RaTiO3 (Pm-3m) by HSE → calculated smallest direct gap 3.019 eV, hole mass (harmonic mean over directions) 0.555 m_e
Mg2V2O7 (P-1), -3% biaxial strain in the (010) plane by HSE → calculated smallest direct gap 4.312 eV
SrCu2O2 (I41/amd), +0.5% biaxial strain in the (001) plane by r²SCAN → calculated smallest direct gap 2.171 eV [lab value: unstrained SrCu2O2 (tetragonal, I41/amd): optical gap 3.3 eV (direct, approximate)]
AuC₆F₅ (Cmcm, No. 63) by LC-ωPBE → calculated smallest direct gap 8.543 eV, median energy of the optical transitions 13.83 eV
silver indium selenide (P4₂/m, No. 84), uniaxially strained by +0.5% along [100] by PBEsol+D3 → calculated smallest direct gap 2.664 eV [lab value: unstrained AgInSe2 (I-42d): band gap 1.2 eV]
orthorhombic silicon diselenide (Ibam, No. 72) by GLLB-SC → calculated smallest direct gap 3.503 eV
P2Te2O7 (C2/m) by HSE → calculated smallest direct gap 2.737 eV
Mg₂GeSe₄ (I4̄2m, No. 121) by HSE → calculated smallest direct gap 3.223 eV, shear modulus (Hill average) 12.87 GPa, Young's modulus (Hill average) 33.73 GPa, elastic constant C11 44.82 GPa, elastic constant C12 18.40 GPa, elastic constant C13 26.23 GPa [lab value: Mg2GeSe4 (orthorhombic, Pnma): band gap 2.02 eV (single crystal)]
HfNH (F4̄3m, No. 216) by TASK → calculated smallest direct gap 3.201 eV
HfSnSe₄ (P3̄m1, No. 164), +2% (0001) biaxial strain, out-of-plane dimension fixed by r2SCAN+D3(BJ) → calculated smallest direct gap 1.414 eV
K2Li2PtO4 (C2/m), +1% uniaxial strain along [001] by DSH → calculated smallest direct gap 5.056 eV
Ge4Si (I41/amd), (001) surface, 14.0 Å film, hydrogen-capped by r2SCAN+rVV10+SOC → calculated smallest direct gap 1.049 eV [lab value: Si0.2Ge0.8 (hexagonal (lonsdaleite, 2H) random alloy, P63/mmc): band gap 0.57 eV (nanostructure, 4 K, photoluminescence)]
ordered Hf₀.₅Ti₀.₅O₃ (Pm, No. 6) by DD-r2SCANH → calculated smallest direct gap 4.889 eV
BaZnSi₂N₄ (I4̄, No. 82) by HSE → calculated smallest direct gap 1.849 eV
(100)-oriented GaAl₂BN₄ surface (I4̄, No. 82), 8.5 Å thick film by mTASK (remark: doubtful: a missing or small moment may come from starting with too little spin, or none) → calculated smallest direct gap 0.250 eV
InAl₅AsSb₅ (P3m1, No. 156), external pressure of 6 GPa by MS1 → calculated smallest direct gap 1.036 eV